Computed values

compound  symmetry  case  method  theoretical band-gap energy [eV]  measured
K2SnTe2S  C2/m  -  r2SCAN+rVV10  0.98  -
B3 BeSe  -  at the r²SCAN equilibrium geometry  PBEsol-1/2  4.27  band gap = 4.2 eV
CdTe  P6422  -  HSE06  0.92  CdTe (phase not stated): band gap = 1.5 eV (unstressed)
Li2O2  Pnma  -  GW (G0W0 from r2SCAN)  6.27  Li2O2 (P63/mmc): optical gap = 3.0 eV (powder, 295 K, UV/Vis diffuse reflectance)
SnO  Pca21  -  HISS  2.55  SnO (P4/nmm): band gap = 0.7 eV (indirect, approximate)
Sc2Ni5GaB2  P4/mbm  -  r2SCAN  0.00  -
Mg2ZnS3  Cmc21  -  HSE06  4.16  -
NaNbO3  Pc  -  r2SCAN  3.15  NaNbO3 (Pbcm): band gap = 3.48 eV